Computed values

HSE12s run on monoclinic WTaAs3 in C2/m, (1 0 0) face, 16.6 Å film finished: calculated band gap E_g = 0.00 eV
HSEsol run on cubic GeTe finished: calculated band gap E_g = 0.33 eV [experimental value: GeTe (amorphous): optical gap 0.7 eV (298 K, Tauc extrapolation, optical absorption)]
HSE06 run on monoclinic MnV2O4 in P21/c finished: calculated band gap E_g = 2.57 eV
r2SCAN run on K2PdF3Br in Amm2 finished: calculated band gap E_g = 1.26 eV
HSE06 run on monoclinic Li2CuP2O7 in C2/c finished: calculated band gap E_g = 4.40 eV
r2SCAN run on tetragonal LaMg8Ni4 in I4/mmm finished: calculated band gap E_g = 0.00 eV
HSEsol run on Pb2SbBr in R-3m finished: calculated band gap E_g = 0.00 eV
HSE06 run on monoclinic Pb2(C2O4)Cl2 in C2/m finished: calculated band gap E_g = 4.29 eV
HSE06 run on NH4I3 in Pnma finished: calculated band gap E_g = 2.58 eV
evGW0@r²SCAN run on orthorhombic ordered Cd0.75Hg0.25Te in Pmm2 finished: calculated band gap E_g = 1.02 eV [experimental value: Cd0.75Hg0.25Te (alloy, F-43m): optical gap 1.15 eV (film, electrodeposited as x = 0.72, annealed at 300 C with Hg loss, optical absorption)]
HSE06 run on tetragonal K2C2 in I41/acd finished: calculated band gap E_g = 4.52 eV
HSE06 run on Sr6ScCr(BO3)6 in R-3 finished: calculated band gap E_g = 5.42 eV
PBE+D3 run on rhombohedral Na3Sn2ClF6 in R-3c finished: calculated band gap E_g = 3.21 eV [experimental value: band gap 3.88 eV (UV-vis-NIR diffuse reflectance)]
GW (G0W0 from r²SCAN) run on monoclinic BeGeAsP in Cc finished: calculated band gap E_g = 1.59 eV
HSE06 run on monoclinic CaWO4 in P2/c finished: calculated band gap E_g = 4.99 eV
HSE06+D3(BJ) run on triclinic Al2Ti4O11 in P-1 finished: calculated band gap E_g = 4.27 eV
HSE06 run on rhombohedral MgMn3Cl8 in R-3m finished: calculated band gap E_g = 4.84 eV
HSE12s run on cubic PtCu2Al in F-43m, (1 1 0) face, 4.2 Å film finished: calculated band gap E_g = 0.00 eV
HSE06 run on tetragonal CaSbTe2F in P4/nmm finished: calculated band gap E_g = 0.00 eV
HSEsol run on hexagonal ScAuSn in P63mc finished: calculated band gap E_g = 0.00 eV
HSE06 run on triclinic Ge4RuP4 in P1 finished: calculated band gap E_g = 1.93 eV
PBEsol run on rhombohedral ordered GaAs0.375Sb0.625 in R3m, on the lattice of In8As3Sb5 finished: calculated band gap E_g = 0.00 eV
B3LYP run on monoclinic CsInTe2 in C2/c, on the r2SCAN+rVV10 structure finished: calculated band gap E_g = 2.61 eV [experimental value: CsInTe2 (I4/mcm): band gap 2.16 eV]
HSE06 run on tetragonal CuSc3N2S2 in P-4m2 finished: calculated band gap E_g = 2.27 eV
HSE06 run on BaFCl in P-6m2 finished: calculated band gap E_g = 6.26 eV
PBEsol run on AlB2N3 in I-4m2, at 3 GPa finished: calculated band gap E_g = 3.02 eV
HSE06 run on orthorhombic WCoIr in Imm2 (remark: doubtful: it relaxed to a cell whose proportions differ from the given one's by over 8%) finished: calculated band gap E_g = 0.00 eV
HSE06 run on cubic CoGa2O4 in Fd-3m finished: calculated band gap E_g = 3.58 eV [experimental value: optical gap 3.55 eV (spinel, single crystal, ellipsometry)]
HSE06 run on orthorhombic EuZrSe3 in Pnma finished: calculated band gap E_g = 0.59 eV
LDA run on orthorhombic InCl in Cmcm finished: calculated band gap E_g = 0.95 eV
HSE06 run on triclinic C8H8N2O4 in P-1 finished: calculated band gap E_g = 3.00 eV
HSE06 run on rhombohedral CeCu2Cl6 in R3 finished: calculated band gap E_g = 1.72 eV